Calculated properties

Crystal & Symmetry & Case & Theory & V/N [Å³/atom] & measured \\
\hline
Sn2Pt3S5Se5 & P3m1 & at 2 GPa & rev-vdW-DF2 & 20.4 & - \\
intermetallic Pt$_{4}$Zn$_{3}$In & I4/mmm, No. 139 & - & r2SCAN & 15.0 & - \\
intermetallic SrCa$_{4}$Mg & P4/mmm, No. 123 & - & HSE06 & 42.0 & - \\
HgInPTe & R3m, No. 160 & biaxial ε$_{∥}$ = +3%, (10-10) plane & HSE12s & 31.0 & - \\
intermetallic TiCo$_{2}$Zn & P4/mmm, No. 123 & - & r2SCAN & 12.4 & - \\
Ti6SnPb & Pm-3 & 1 + 1 superlattice & MACE-MPA-0 (machine-learned potential) & 18.2 & - \\
CdHgZn2Se4 & P-42m & - & Stillinger-Weber (force field) & 25.2 & - \\
intermetallic Sc$_{3}$Ag$_{2}$Au & P4/mmm, No. 123 & - & r2SCAN & 19.7 & - \\
intermetallic Sr$_{2}$ScNi$_{9}$ & R-3m, No. 166 & - & r2SCAN & 14.5 & - \\
γ-lead tetragermanate & - & - & PBEsol & 12.8 & volume = 12.59 Å³/atom (diffraction) \\
C$_{7}$H$_{6}$HgI$_{2}$N$_{2}$ & P2$_{1}$/c, No. 14 & - & r2SCAN+rVV10 & 14.6 & - \\
Ga$_{7}$NP$_{3}$As$_{3}$ & R3m, No. 160 & P = 3 GPa & PBEsol & 19.2 & - \\